[r2SCAN] LaTl2Sn in P4/mmm: DOS at E_F = 0.61 per eV per atom
[r2SCAN+U] In3WO7 in P1: absolute local spin moment on W including SOC = 0.37 μ_B
[PBEsol] GaLiSe4Sn in Ama2 (remark: doubtful: the gap is so narrow that the bands may be inverted): hole effective mass (harmonic mean over directions) = 0.704 m_0
[r2SCAN+U] orthorhombic BiFeO3: per-atom electron population of the occupied Bi(6s) states = 1.8, mean energy of the filled bismuth 6s states measured from the valence band edge = -8.49 eV, per-atom electron population of the occupied Bi(6p) states = 1.3, mean energy of the filled bismuth 6p states measured from the valence band edge = -4.00 eV, per-atom electron population of the occupied Fe(3d) states = 5.7, mean energy of the filled iron 3d states measured from the valence band edge = -5.85 eV
[r2SCAN+rVV10] CaSe4Sr3 in P4/mmm: 11 component of the elastic stiffness tensor in Voigt notation = 88.1 GPa, 12 component of the elastic stiffness tensor in Voigt notation = 40.2 GPa, 13 component of the elastic stiffness tensor in Voigt notation = 15.7 GPa, 33 component of the elastic stiffness tensor in Voigt notation = 114 GPa, 44 component of the elastic stiffness tensor in Voigt notation = 24.1 GPa, 66 component of the elastic stiffness tensor in Voigt notation = 48.6 GPa
[r2SCAN+D4] O2Te (213) surface in I-42d: E_surf = 0.46 J/m^2
[r2SCAN] Cs3GeRbSi3 in P-43n: calculated band gap = 1.76 eV
[r2SCAN] trirutile O6Ta2Zn: Zn phonon band center = 159 cm-1, Ta phonon band center = 166 cm-1, O phonon band center = 451 cm-1
[SevenNet-0 (machine-learned potential)] IrNi3Pt4Si4 in Pm: lowest q = 0 optical phonon frequency ν_opt (minus sign if imaginary) = 33.86 cm-1
[r2SCAN+rVV10+SOC] IrPtSi2Zr2 (100) surface in Pmn2_1, film 3.9 angstroms in thickness: work function Φ = 4.31 eV
[r2SCAN] BaCuScSeS2 in Cmcm: ΔE(VB1–VB2) = 0.06 eV
[r2SCAN] Tb4FeGa6Ge6 in Im-3m (remark: metallic, and in good metals electrons carry most of the heat): bulk modulus divided by modulus of rigidity = 2.08, P-wave velocity V_P = 4.10 km s⁻¹, transverse sound velocity = 2.22 km s⁻¹, mean sound speed = 2.47 km s⁻¹, T_Debye = 278 K, glass limit of κ_lat = 0.67 W m⁻¹ K⁻¹
[HSE06+SOC] C2Sr-II in C2/c, conduction electrons: 300 K Seebeck coefficient when doped to 1e+18 carriers per cubic centimeter = -425 μV/K, 300 K Seebeck coefficient when doped to 1e+19 carriers per cubic centimeter = -232 μV/K, 300 K Seebeck coefficient when doped to 1e+20 carriers per cubic centimeter = -79 μV/K
[HSE06] Y2VO4(PO4) in I-4m2, (110) surface, ending in 2 O over YP, from the bulk band edges: surface ionization potential (IP) = 8.71 eV
[r2SCAN] brownmillerite In2O5Sr2, +1% [001] uniaxial strain: mean atomic volume = 15.7 Å^3/atom; vs experiment: unstrained In2O5Sr2 (Ima2): volume 15.46 Å³/atom (diffraction)
[r2SCAN] CrGeN4Ta in P4_122: maximum atomic magnetic moment μ_max = 2.25 μ_B, saturation magnetisation μ_0M_s = 0.00 T, energy by which FM order is favored over the best competing order = -105 meV per magnetic atom
[r2SCAN] C2CoLa in Cc: N_5d(E_F) of La in states/(eV·La atom) = 0.064, N_4f(E_F) of La in states/(eV·La atom) = 0.012, N_3d(E_F) of Co in states/(eV·Co atom) = 0.18, N_2p(E_F) of C in states/(eV·C atom) = 0.028
[r2SCAN+rVV10] Cl8HgLi2Pu in P2/m: effective electron mass at 6° to the [101] direction = 5.0 m_0, effective electron mass at 5° to the [10−1] direction = 37 m_0
[r2SCAN] Sc5O7 in C2/m, (20-3) surface: work function Φ = 3.39 eV
[r2SCANh] Ga2MgN4Pb in I-42m: calculated band gap = 1.49 eV
[r2SCAN+U] MgO18Sr6W4 in P1: mean atomic volume = 14.4 Å^3/atom
[r2SCAN] La2RuAuN in P4/mmm: Fermi-level density of states g(E_F) in the presence of SOC = 0.42 per eV per atom
[r2SCAN with HSE06 band edges] AgAlO2 in Pna2_1, N-for-O substitution, 4a site at (0.12, 0.17, 0.44): unpaired electron number in the q = 0 state = 1, unpaired electron number in the q = -1 state = 0.00
[r2SCAN] LaUCd2Sb2O2 in P4mm: energy above the hull (EAH) = 94 meV per atom, E_coh = 4.50 eV atom⁻¹, ρ_calc = 8.09 g/cc, energy of formation including the spin-orbit interaction = -1.672 eV atom⁻¹
[r2SCAN+rVV10] Fd-3m MgAl2O4(100) on P-4m2 Ga2AsP(100) [zincblende (110)], fit 3: minimum distance across the interface d_min = 1.89 Å
[r2SCAN+rVV10] CsMgInAs2 in C2/m: band gap pressure coefficient = 76.2 meV/GPa, calculated ∂E_g/∂(ln V) = -2.15 eV, calculated dE_g^dir/d ln V = -2.09 eV, B = 28.2 GPa
[r2SCAN] Sc2TiSe4 in C2/m: energy above the hull (EAH) = 20 meV per atom, E_coh = 5.02 eV atom⁻¹, ρ_calc = 4.75 g/cc
[r2SCAN+U shifted to the HSE06 gap] O7V2Y2 in P-1: calculated absorption threshold measured from the band-gap energy = 0.09 eV, direct absorption onset at α = 10 μm⁻¹ = 1.76 eV, ideal solar cell efficiency for a 0.5 μm thick absorber with direct absorption only = 20.3 %
[r2SCAN with hybrid band edges] Ba0.6Al0.4O1.2 in contact with gallium nitride (remark: a learned potential made the glass): valence-edge offset (hole barrier) = 0.408 eV
[HSE06] I2O6RbTl in Pm: ρ_calc = 5.502 g/cc, avg. NN distance r_NN = 2.039 Å, cell parameter a = 4.572 Å, lattice parameter b = 6.415 Å, lattice parameter c = 6.582 Å, lattice parameter β (conventional cell) = 90.15 degrees
[r2SCAN with HSE06 band edges] hexagonal RbMgF3 in P63/mmc, interstitial H: 0–0 transition energy for hole capture starting from charge state -1 = 6.35 eV, Franck-Condon shift d_FC for capture of a hole by a center of charge -1 = 2.72 eV, average phonon energy for hole capture in charge state -1 = 40 meV, S (Huang–Rhys, lower bound) for h⁺ capture at q = -1 = 68.6, classical barrier for nonradiative hole capture in charge state -1 = 1.22 eV, peak photon energy emitted if hole capture by the -1 charge state is radiative = 3.64 eV
[r2SCAN] MgO6RuSb in P4_2nm: mean atomic volume = 11.0 Å^3/atom